DFT results

1. C10H16CaCuO10 in #2: r2SCAN+rVV10 shifted to the HSE06 gap RI (589 nm, ⊥ bc plane) 1.50, 589 nm refractive index for polarization 39° off the c-axis 1.61, refractive index for 589 nm light polarised at an angle of 50° to the b-axis 1.70
2. UGeO4 in I41/amd: r2SCAN+U maximum local magnetic moment 1.69 Bohr magnetons, μ_0M_s 0.00 T, lowest energy among non-FM spin configurations, referenced to FM -6 meV per magnetic atom
3. ordered Zr0.5Ti0.5Te2 in #10, ε_biax = -2.4% in the (100) plane: rev-vdW-DF2 elastic strain energy 9.081 meV/atom, mean biaxial stress (tension positive) -2.189 GPa
4. Ni3Au4 in #139: r2SCAN mass density 15.7 g/cc
5. Fe2PdS4 in #227: r2SCAN+rVV10 maximum local magnetic moment 2.04 Bohr magnetons, μ_0M_s 0.03 T, absolute spin polarisation at the Fermi level 5 %, lowest energy among non-FM spin configurations, referenced to FM -24.7 meV per magnetic atom
6. SmIrSb in Pnma, (101) surface, ending in Sm over SmIr: r2SCAN outward displacement of the outermost Sm atoms relative to the slab centre -0.22 Å
7. Ca4PuH10 in #166: r2SCAN D(E_F) with spin-orbit interaction 0.09 per eV per atom
8. SbSiSe3 in #148, calculated at 300 K: r2SCAN+rVV10 heat-carrier mean free path (median) 27 nm, median group speed of heat-conducting phonon modes 1.9 km s⁻¹, median phonon lifetime (heat-carrying modes) 15 ps
9. dolomite-type BaTi(BO3)2: r2SCAN bulk elastic modulus 106 GPa
10. V3Ru5 in Pbam: r2SCAN V/N 13.4 Å³ per atom
11. AgBSe2 in Cc: r2SCAN V/N 23.3 Å³ per atom
12. ScZrPTe in #160: r2SCAN dip position in the reflection spectrum 580 nm, dip reflectance 37 %
13. cubic BN, vacancy–vacancy complex (V(B)–V(N)): HSE06 (remark: v_B(-3) may not be converged; v_N can rearrange into a lower defect) association energy (n-type limit, E_F = E_c, > 0 is attractive) 1.85 eV
14. Ag3ZrCl7 in #8: r2SCAN+rVV10 calculated lowest direct bandgap 2.49 eV
15. Bi3RuTi2O9 in #12: BEEF-vdW (remark: doubtful: it includes the strain energy of another functional's geometry) E_f -1.64 eV per atom
16. VPd7 in #139, +2% [110] uniaxial strain: GFN1-xTB (tight binding) elastic strain energy 1.574 meV/atom, uniaxial stress (+ tensile, − compressive) 1.545 GPa
17. HfPb2GeO8 in #35: HSEsol calculated band gap E_g 1.69 eV
18. amorphous Zn0.52Sn0.48Ox: r2SCAN+rVV10 (remark: a learned potential made the glass) average BEC of O -2.07 e, average BEC of Sn 3.99 e, average BEC of Zn 2.20 e
19. Ag2MgGeTe4 in I-42m: HSE06 calculated band gap E_g 0.81 eV
20. Mg5Ga2Sn2 in Cmce: r2SCAN density of states at the Fermi energy 0.37 per eV per atom
21. K3(B12H12)I in #166, holes: HSE06 + spin-orbit coupling Seebeck coefficient at 600 K and a carrier concentration of 1e+18 cm⁻³ 749 uV/K, Seebeck coefficient at 600 K and a carrier concentration of 1e+19 cm⁻³ 550 uV/K, Seebeck coefficient at 600 K and a carrier concentration of 1e+20 cm⁻³ 352 uV/K, Seebeck coefficient at 600 K and a carrier concentration of 1e+21 cm⁻³ 150 uV/K
22. ordered Si0.5Ge0.5O2 in #82: G0W0+BSE E_b (lowest direct exciton) 1.500 eV, reflectance R at λ = 589 nm 4.634 %, RI at 589 nm 1.549, RI at 193 nm 1.773, extinction coefficient κ (λ = 193 nm) 0.000
23. Ba2VSe5 in #8: r2SCAN+rVV10 G 15.8 GPa, elastic modulus 41.1 GPa, Poisson ratio (ν) 0.30, mass density 5.02 g/cc, bulk modulus 34.5 GPa, elastic anisotropy index Aᵁ 0.60
24. Hf3Zr3FeSn2 in P-62m: r2SCAN calculated band gap with SOC 0.00 eV
25. Sn2As2STe4 in #164, in the unit cell of Sn2Sb2STe4: r2SCAN+rVV10 wavenumber of the lowest-lying optical phonon at the Brillouin zone centre (negative if imaginary) -82.27 cm⁻¹
26. Ba3In2O5F2 in #139: r2SCAN percentage change in lattice constant a for a volume change of 1% 0.25, percent c-axis strain at 1% volumetric strain 0.49
27. titanium carbide/α-Ga2O3(0001) stack: r2SCAN with HSE06 band edges (remark: this method failed its lab check) n-type SBH -0.12 eV, p-type SBH 4.75 eV
28. SrGaZr2N4 in #63: r2SCAN dip position in the reflection spectrum 660 nm, dip reflectance 21 %
29. Sr2SBr2 in #164: an optimally tuned hybrid (PBE-based) optimally tuned α_SR 35.7 %, quadratic spread of the Wannier function used to tune the functional 2.21 Å²
30. Pm-3m K3OI(100) on Fm-3m KF(100): r2SCAN+rVV10 with HSE06 band edges VBO (K3OI relative to KF) 5.13 eV, CBO (K3OI relative to KF) -0.914 eV
31. SrAg2SiS4 in I222, on the lattice of BaAg2SiS4: SCAN0 calculated band gap E_g 2.79 eV [measured: unstrained SrAg2SiS4 (tetragonal Ag2BaGeS4 type, I-42m): band gap = 2.08 eV (powder, diffuse reflectance)]
32. FeNiPt6 in #123: r2SCAN volume-normalized absorption cross section of a small nanosphere in water (400–700 nm) 10 μm²/μm³, volume-normalized absorption cross section of a small nanosphere in water (700–1350 nm) 2.8 μm²/μm³